DFT results

According to HISS, tetragonal Ag₂ZnGeTe₄ (I4̄2m) has a volume of 30.4 Å³/atom.
Experimentally, Li3LaBi2 (P-3m1) has a volume of 24.06 Å³/atom (200 K, diffraction). At the PBEsol level, trigonal Li₃LaBi₂ (P3̄m1) shows a volume of 23.7 Å³/atom.
Experiment gives CaCuSiO4·H2O (P21/c) a volume of 10.56 Å³/atom (diffraction). At the r2SCAN+U level, stringhamite (CaCuSiO₄·H₂O) shows a volume of 10.5 Å³/atom.
At the r2SCAN+rVV10 level, Li2SrGeTe4 (I-42m) shows a volume of 30.1 Å³/atom.
According to HSE06, SrZn2GaSi (I4mm) (+0.8% uniaxial strain along [100]) has a volume of 20.0 Å³/atom.
At the r2SCAN+rVV10 level, monoclinic C₁₆H₁₆Br₂O₄S₂ (C2/c) shows a volume of 10.5 Å³/atom.
According to LDA, orthorhombic CsNa₂H₂F (Immm) has a volume of 17.1 Å³/atom.
According to r2SCAN+U, monoclinic Ni₃VO₄(AsO₄) (C2/m) has a volume of 10.6 Å³/atom.
At the r2SCAN level, a random alloy of Sc0.733Ca0.267Si (Cmcm) shows a volume of 19.4 Å³/atom.
According to r2SCAN, monoclinic Fe₃PdAs₈ (P2/m) has a volume of 16.1 Å³/atom.
According to HSE12s, trigonal Cu₂HfP₂ (P3̄m1) (at 8 gigapascals) has a volume of 14.7 Å³/atom.
Experiment gives CuInO2 (R-3m) a volume of 13.60 Å³/atom (diffraction). According to r2SCAN+U, delafossite CuInO₂ (R3̄m) has a volume of 13.7 Å³/atom.
According to PET-OMat-S+D3(BJ) (machine-learned potential), trigonal BaCa₂P₂ (P3̄m1) has a volume of 30.0 Å³/atom.
At the HSE06 level, hexagonal SrPt₂Ag₃ (P6/mmm) shows a volume of 20.4 Å³/atom.
At the r2SCAN level, CdIn2SiAs4 (I-42m) shows a volume of 26.2 Å³/atom.
According to r2SCAN+rVV10, trigonal RbTlCdBr₆ (P312) has a volume of 36.0 Å³/atom.